Simulation summary

RbPdF3 (Pm-3m, no. 221); r2SCAN; total magnetic moment per atom: 0.0 Bohr magnetons per atom
RuNiMgGa (F-43m, no. 216); PET-OMat-S (machine-learned potential); wavenumber of the lowest-lying optical phonon at the Brillouin zone centre (negative if imaginary): 175.8 cm⁻¹
LuAlO3 (R-3c, no. 167); r2SCAN; energy above hull (E_hull): 63 meV atom⁻¹; atomization energy per atom: 6.84 eV atom⁻¹; ρ: 8.41 g/cm3; vs measured: LuAlO3 (perovskite, Pnma): density = 8.3 g/cm³ (single crystal, Ce-activated)
(110) Ta5Mo4 surface (I4/mmm, no. 139), film thickness 20.4 Å; mBEEF; E_vac − EF: 4.7 eV
Hf2Rh5Sb (Pbam, no. 55); r2SCAN; formation energy from the elements: -0.9 eV atom⁻¹
PtAs2 (Pa-3); revTPSS; cell volume per atom: 18 A^3/atom; vs measured: volume = 17.70 Å³/atom (diffraction)
AgSc(SeO4)2 (C2/m); r2SCAN; principal component of the electric field gradient at the selenium site: -5.83 ×10²¹ V/m²; EFG asymmetry parameter η at the Se site: 0.30
LaCuSn2 (Cmcm, no. 63); r2SCAN; electronic density of states at the Fermi level N(EF): 0.25 per eV per atom